Hf4C3S (Cmmm); r2SCAN meta-GGA; cell volume per atom: 14 Å³/atom
MgCd2ZnSO3 (Pm), +0.8% uniaxial strain along [010]; r2SCAN meta-GGA; cell volume per atom: 16 Å³/atom
orthorhombic BaGeF$_{4}$ (Amm2); r2SCAN+rVV10; cell volume per atom: 18 Å³/atom
Ca3PbPo4 (Pmmm); r2SCAN+rVV10; cell volume per atom: 35 Å³/atom
orthorhombic Au-Ag compound Au$_{3}$Ag$_{4}$ (Immm), +1.2% uniaxial strain along [010]; GGA-PBEsol; cell volume per atom: 17 Å³/atom
triclinic Sn$_{2}$Si$_{2}$O$_{7}$ (P$\bar{1}$); r2SCAN meta-GGA; cell volume per atom: 13 Å³/atom
C15H14N2OS2 (P-1); r2SCAN+rVV10; cell volume per atom: 10 Å³/atom
SrHfAu2Ga2 (P-6m2); PET-OMat-S (machine-learned potential); cell volume per atom: 22 Å³/atom
cubic Li$_{6}$O(AsO$_{4}$)I (F$\bar{4}$3m); r2SCAN meta-GGA; cell volume per atom: 12 Å³/atom
TiVGe4 (F222); SevenNet-l3i5 (machine-learned potential); cell volume per atom: 16 Å³/atom
monoclinic Fe$_{2}$Se$_{3}$O$_{12}$ (P2$_{1}$/c); r2SCAN meta-GGA (remark: not the ground state); cell volume per atom: 14 Å³/atom
rhombohedral AgInSTe (R3m); GGA-PBEsol; cell volume per atom: 29 Å³/atom
triclinic C$_{24}$H$_{32}$Br$_{2}$N$_{4}$O$_{6}$ (P$\bar{1}$); r2SCAN+rVV10; cell volume per atom: 9 Å³/atom
Ir2Al3 (P-3m1); r2SCAN meta-GGA; cell volume per atom: 15 Å³/atom
C49 HfSi2 (Cmcm), at 16 GPa; r2SCAN+SOC; cell volume per atom: 15 Å³/atom [expt.: HfSi2 (Cmcm) at ambient pressure: volume 16.23 Å³/atom (diffraction)]
triclinic BaCu$_{3}$PSe$_{5}$ (P1); r2SCAN meta-GGA; cell volume per atom: 24 Å³/atom
monoclinic LiAgO$_{2}$ (lithium silver oxide) (C2/c); GGA-PBEsol; cell volume per atom: 12 Å³/atom
trigonal Sn$_{2}$PbSi (tin lead silicide) (P3m1), at 4.5 GPa; DFT-LDA; cell volume per atom: 29 Å³/atom
rhombohedral cadmium sulfide (R3m), +1.5% uniaxial strain along [1-100]; DFT-LDA; cell volume per atom: 24 Å³/atom [expt.: unstrained CdS (F-43m): volume 24.81 Å³/atom (diffraction)]
NpIr2Si2 (P4/nmm), +0.75% uniaxial strain along [001]; PET-OMat-S (machine-learned potential) (remark: not the ground state); cell volume per atom: 17 Å³/atom
tetragonal LaRu$_{2}$GeSi (I4mm); r2SCAN meta-GGA; cell volume per atom: 18 Å³/atom
needle-like strontium hafnium selenide; r2SCAN+rVV10; cell volume per atom: 26 Å³/atom
Sr8SnBi5 (I-4); r2SCAN+rVV10; cell volume per atom: 37 Å³/atom
cubic Hf-Mo compound Hf$_{4}$Mo (P2$_{1}$3), no spin; r2SCAN meta-GGA; cell volume per atom: 21 Å³/atom